First-principles data

We ran r²SCAN on Sc6ZnP2 (No. 189) and found that its nearest-neighbour bond length d(Sc–Zn) is 2.70 Å and its nearest-neighbour bond length d(Sc–P) is 2.72 Å.

We ran r²SCAN on Nb4SiC3 (No. 194) and found that its computed band gap is 0.00 eV.

When La10Si8N3 (P-62m) is calculated with r²SCAN, the small-sphere absorption in water over the 400–700 nm range is 12 μm²/μm³ and the small-sphere absorption in water over the 700–1350 nm range is 4.6 μm²/μm³.

We ran r²SCAN on TaFeP (No. 62) and found that its unscreened Drude plasma frequency ħω_p is 1.88 eV, its minimum Drude plasma frequency over polarization directions is 1.62 eV, its position of the lowest plasmon resonance is 23.77 eV, its total solar absorptance of an opaque surface is 44 %, its visible light transmission (VLT) through a 10 nm film is 17 % and its spectral extent of optical hyperbolicity is 0.00 eV.

When Y2NiC4 (Ibam) is calculated with r²SCAN, the smallest carbon–carbon separation d_min is 1.34 Å, the nearest-neighbour bond length d(Ni–C) is 1.97 Å and the nearest-neighbour bond length d(Y–C) is 2.39 Å.

We ran r2SCAN with HSE06 band edges on N on O's site in scheelite-type LuVO4 (I41/a) (remark: further charges may be stable) and found that its zero-phonon line (ZPL) for electron capture at q = 0 is 2.09 eV.

When Re5Ga (Cmmm) is calculated with MACE-MPA-0 (machine-learned potential), the lowest zone-center optical phonon frequency (negative if imaginary) is -30.34 cm^-1.

When ZrTaCrC (No. 187) is calculated with r²SCAN, the total magnetic moment per atom is 0.46 μ_B/atom.

When Bi2O3 (No. 114) is calculated with r²SCAN, the V/N is 17.4 Å3/atom. In experiments on it, the volume is 16.91 Å³/atom (diffraction).

We ran r²SCAN on YCo2SnC (Cmcm) and found that its V/N is 15.2 Å3/atom.

We ran r2SCAN+rVV10 on cubic CoSi2(110)/orthorhombic BiVO4(010) and found that its minimum interfacial distance is 1.71 Å and its dipole-induced potential shift at the interface is -0.18 eV.

We ran r²SCAN on ZrCo4Si2 (P42/mnm) and found that its incompressibility is 179 GPa.